compound & symmetry & case & observed & functional & remark & result \\
\hline
tetragonal MoB & - & - & - & r2SCAN & - & avg. Bader charge (Mo) 0.75 e; avg. Bader charge (B) -0.75 e \\
In2Ti5N3 & R-3m, #166 & - & - & r2SCAN & - & ħω_ph at 50% of cumulative ρ(77 K) 24 meV \\
Cu2CdGeSe4(001)/AlInP2(001) [zincblende (100)] & - & - & - & r2SCAN+rVV10 with HSE06 band edges & - & VBO (Cu2CdGeSe4 − AlInP2) -0.46 eV; CBO (Cu2CdGeSe4 − AlInP2) -1.82 eV \\
θ-Al2O3 & C2/m & Ga on Al's site next to Hf on Al's site & - & r2SCAN & - & ΔE relative to the closest pair (lowest found, q = +1, d = 4.31 Å) -0.02 eV \\
V3GaN & Cmcm & - & - & PBEsol & - & volume per atom 11.6 Å³ per atom \\
CrPd9Zn2 & P4/mmm, #123 & - & - & r2SCAN & - & DOS(E_F) 1.04 per eV per atom \\
Ba2CaTe3 & P-3m1, #164 & potassium incorporated on the barium sublattice (K_Ba) & - & r2SCAN+rVV10 with HSE06 band edges & further charges may be stable & (0/1-) CTL above the VBM 0.21 eV; (0/1-) CTL below the CBM 1.97 eV \\
Cs2AgI & P4/mmm, #123 & - & - & SevenNet-l3i5 (machine-learned potential) & - & bulk elastic modulus 11 GPa \\
powellite (CaMoO4) & - & strontium incorporated on the calcium sublattice (Sr_Ca), 10% Sr & undoped CaMoO4 (I41/a): band gap 4.76 eV (single crystal, optical absorption edge) & PBEsol & - & calculated largest spacing between adjacent energy levels near the Fermi level 3.404 eV; calculated HOMO-LUMO gap 3.404 eV \\
KLiTiO3 & Cmcm, #63 & - & - & r2SCAN & - & abs(C_Q) for Li 0.039 MHz; highest NQR transition frequency for Li 0.021 MHz; principal component of the electric field gradient at the titanium site 1.91 ×10²¹ V/m²; η_Q(Ti) 0.43; abs(C_Q) for Ti 11.4 MHz; highest NQR transition frequency for Ti 2.40 MHz \\
Rb2Ag4S3 & C2/m, #12 & cadmium incorporated on the silver sublattice (Cd_Ag), site 4i at 0.49 0 0.63, in the growth that favours it most & - & r2SCAN with HSE06 band edges & - & defect formation energy ΔH_D,q (q = +1, E_F = E_V) 0.09 eV; defect formation energy ΔH_D,q (q = 0, E_F = E_V) 1.00 eV \\
PuIr2Si2 & P4/nmm, #129 & - & - & r2SCAN & - & volume per atom 16.8 Å³ per atom \\
KNbS2 & P6_3/mmc, #194 & fluorine incorporated on the sulfur sublattice (F_S) & - & r2SCAN with HSE06 band edges & - & no. of unpaired electrons for defect charge +1 0.00; no. of unpaired electrons for defect charge 0 1 \\
MgV4O8 & C2, #5 & - & - & r2SCAN+U and HSE06 & - & low-frequency dielectric constant 13.9 \\
AlBN2 & Cm, #8 & +1% biaxial strain in the (010) plane & - & rev-vdW-DF2 & - & lattice parameter a 11.45 angstrom; b-axis length 2.670 angstrom; c-axis length 4.959 angstrom; crystallographic density D_x 3.058 g/cm^3; mean nearest-neighbor separation 1.598 angstrom; minimum distance from Al to its nearest neighbors 1.880 angstrom \\
Ba2MnB6O12 & R-3, #148 & - & volume 11.78 Å³/atom (diffraction) & r2SCAN+U & - & volume per atom 11.8 Å³ per atom \\